DFT results

LaNi2Sb2 in C2/m was studied in DFT (r2SCAN), where its ρλ along the worst axis equals 20.0 ×10⁻¹⁶ Ω m².
Within DFT (r2SCAN), D024 ZrPd3 in P63/mmc is found to have a ΔH_f of -0.85 eV per atom. In experiments on ZrPd3 (P63/mmc), the formation enthalpy is -337.6 kJ/mol (powder, direct synthesis calorimetry).
YCu2Ge2 in I4/mmm was studied in r2SCAN+rVV10, where its net spin moment equals 0.00 μB/atom.
thorium diselenide in P4/nmm was studied in DFT (r2SCAN), where its ΔH_f equals -1.92 eV per atom.
Within DFT (r2SCAN), La2Cu in Cmcm is found to have a density of 6.63 g/cm3.
Within DFT (r2SCAN), YTaN2 in P6_3/mmc is found to have a nearest-neighbour Ta–N distance of 2.24 Å and a nearest-neighbour Y–N distance of 2.35 Å.
zinc metagermanate in Pnma was studied in DFT (r2SCAN), where its cell volume per atom equals 9.3 A^3/atom.
Fe6BGe2 in P-62m was studied in MACE-MPA-0 (machine-learned potential), where its cell volume per atom equals 11.2 A^3/atom.
Within PET-OMAD-S (machine-learned potential), Sn3Pb in Pm-3m is found to have a cell volume per atom of 27.3 A^3/atom.
Ba2Fe2OSe2Br2 in I4/mmm was studied in DFT (PBEsol), where its net spin moment equals 0.86 μB/atom.
Within r2SCAN with HSE06 band edges, hydrogen in an interstitial position (H_i) in ternary skutterudite Ge3Ir2S3 in R-3 (under the most favorable growth conditions for the defect) is found to have a formation energy in the +1 charge state with the Fermi level at the valence band maximum of 1.29 eV and a formation energy in the -1 charge state with the Fermi level at the valence band maximum of 1.78 eV.
Zr2Cu4GaAl in P-3m1 was studied in DFT (r2SCAN) (remark: metallic, and in good metals electrons carry most of the heat), where its K/μ equals 1.98, its v_l equals 5.67 km s⁻¹, its S-wave velocity V_S equals 3.11 km s⁻¹, its Debye sound velocity v_D equals 3.47 km s⁻¹, its Debye temperature θ_D equals 417 K and its κ_ph,min equals 1.1 W m-1 K-1.